Computed values

According to r²SCAN, Ti3Os (Fm-3m, no. 225) has a theoretical density of 8.82 g/cm^3, a cohesion energy of 5.97 eV per atom and a DOS at the Fermi level of 0.53 per eV per atom. According to r²SCAN, CaCu5-type YFe5 has an energy of the lowest non-ferromagnetic order relative to the ferromagnetic state of 163 meV per magnetic atom. At the r2SCAN+D4 level, a nanosheet of Hg2AsI (R3m, no. 160) (thickness 1 layer) shows a cleavage energy of 0.24 J/m^2. At the r²SCAN level, Na2(N3)Cl (C2/m, no. 12) shows a theoretical density of 1.99 g/cm^3 and a cohesion energy of 3.74 eV per atom. At the r²SCAN level, Rb2Hg3Te4 (Ibam, no. 72) shows a theoretical density of 6.24 g/cm^3, a signed distance to the hull of all other phases (positive above) of 13 meV atom⁻¹ and a cohesion energy of 1.94 eV per atom. At the r²SCAN level, TbRhO3 (Pnma, no. 62) shows a theoretical density of 8.98 g/cm^3 and a signed distance to the hull of all other phases (positive above) of -57 meV atom⁻¹. According to TASK, HgSnCl6 (R-3, no. 148) has a theoretical min. direct gap minus Eg (TASK mGGA) of 0.15 eV. At the r²SCAN level, SrCu2O4 (Fmmm) shows a volume per atom of 13.9 Å³ per atom. According to r²SCAN, Ag (Fm-3m) (-0.75% biaxial strain in the (001) plane) has a phonon contribution to the basal-plane electrical resistivity at 300 K of 1.748 uOhm cm, a ρc (phonon-limited, 300 K) of 1.759 uOhm cm, a dimensionless electron–phonon coupling λel-ph of 0.139 and an electron mean free path λ (300 K) of 50.03 nm. In the lab, unstrained Ag (Fm-3m) shows a resistivity of 1.59 μΩ cm (bulk), a resistivity of 1.59 μΩ cm (DC) and an electron–phonon coupling constant of 0.1 (point-contact (transport-like) lambda, free-electron model, point-contact spectroscopy). At the PET-OMat-S (machine-learned potential) level, AuCu3-type YIn3 (Pm-3m, no. 221) ((001) in-plane biaxial strain of -1.5%) shows a volume per atom of 25.0 Å³ per atom. Experiment gives unstrained YIn3 (Pm-3m) a volume of 24.33 Å³/atom (diffraction). At the PET-OMat, quasi-harmonic to first order (on a structure that the potential relaxed and DFT didn't) level, FeNbO4 (C2/m) shows an orientationally averaged coefficient of linear thermal expansion α at 300 K from a machine-learned interatomic potential of 4.2 ppm/K, a mean linear thermal expansion coefficient from 300 to 1000 K predicted by a machine-learning potential of 5.4 ppm/K and a Grüneisen parameter γ at 300 K (MLIP) of 0.79. At the GGA-PBEsol level, the (001) surface of Ni3Sn4 (C2/m, no. 12) (15.0 Å thick film) shows a N(E) within ~0.2 eV of EF of 0.558 states/eV per atom. According to GW (G0W0 from PBE), wurtzite boron monophosphide (ε_biax = +2.4% in the (11-20) plane, all other strains zero) has a theoretical minimum vertical band gap of 3.344 eV. As measured, BP (F-43m) has a smallest direct gap of 4.25 eV (film, photo- and electroreflectance). According to GGA-PBE, LaRu2Ga3 (P6/mmm, no. 191) has a theoretical density of 8.34 g/cm^3, a signed distance to the hull of all other phases (positive above) of 60 meV atom⁻¹, a cohesion energy of 4.68 eV per atom and a DOS at the Fermi level of 0.93 per eV per atom. According to r²SCAN, Nb2VAlB8 (P6/mmm, no. 191) has a rigidity modulus of 188 GPa and an E of 453 GPa. At the r²SCAN level, Nb3Te (Pm-3n) shows a ρph(300 K) along the best-conducting direction (r2SCAN) of 34.01 uOhm cm.